Experimentally, BaTiS3 (P63/mmc) has a volume of 22.92 Å³/atom (diffraction). Calculations on BaTiS3 (space group Cmc21) with DFT-PBE yield a mean atomic volume of 23.4 Å³ per atom.
With r2SCAN+rVV10, we obtain for rhombohedral perovskite CsGeBr₃ a phonon-renormalized hole mass (Fröhlich polaron) of 0.163 m₀, a Fröhlich α_e of 1.59, a large electron polaron binding energy of 32.3 meV, a Fröhlich coupling constant for holes of 1.22 and a large hole polaron binding energy of 24.6 meV.
Calculations on ordered PdHg₀.₅Zn₀.₅ (space group I4/mmm, no. 139) with DFT-PBEsol yield a room-temperature resistivity of 4.0 μΩ cm.
With r2SCAN+rVV10, we obtain for Al₂O₂ClF (space group P1̄, no. 2) a mean atomic volume of 13.6 Å³ per atom.
As measured, Na2Te (Fm-3m) has a density of 2.9 g/cm³ and a cohesive energy of 2.52 eV per atom (heats of formation). Calculations on Na₂Te (space group P6₃/mmc, no. 194) with DFT (r2SCAN) yield a theoretical density of 3.46 g/cm^3, a decomposition energy ΔE_d (compound minus competing phases) of 72 meV per atom and an E_coh of 2.53 eV per atom.
With r2SCAN+U, we obtain for Mn3Fe2F12 (space group P622) a theoretical density of 2.71 g/cm^3 and a decomposition energy ΔE_d (compound minus competing phases) of 106 meV per atom.
Calculations on Fe₂MgAsN (space group Cmcm, no. 63) with DFT (r2SCAN) yield a formation energy per atom of -0.30 eV per atom.
Calculations on antiperovskite CdNi₃C (space group Pm3̄m, no. 221) with DFT-PBE yield a density of states within about 0.2 eV of the Fermi energy of 0.814 states/eV per atom.